First-principles data

Calculations on NdLuO2Br2 (P4/nmm, no. 129) with r2SCAN (remark: 4f levels left out) yield a calculated energy band gap of 4.5 eV.

With HSE06, we obtain for Na2PtS2 (Cmc2_1, no. 36) a calculated energy band gap of 2.3 eV.

Calculations on WSeS (P-3m1, no. 164) with HSE06 yield a calculated energy band gap of 1.5 eV. In the lab, WSeS (P3m1) shows an optical gap of 1.89 eV (film, 1 layer, 4 K, reflectance contrast and photoluminescence).

With r2SCAN, we obtain for Ti2Si (I4/mcm) a calculated energy band gap of 0.0 eV.

With PBE, we obtain for FeBSe3 (R-3c, no. 167) (remark: doubtful) a calculated energy band gap of 0.0 eV.

Calculations on Be3PN (Imma, no. 74) with HSE06 yield a calculated energy band gap of 1.1 eV.

Calculations on Mo2SeTe3 (Pm, no. 6) with PBEsol yield a calculated energy band gap of 0.0 eV.

With r²SCAN+U+rVV10, we obtain for Ni3CoO4 (Pm-3m, no. 221) a calculated energy band gap of 3.0 eV.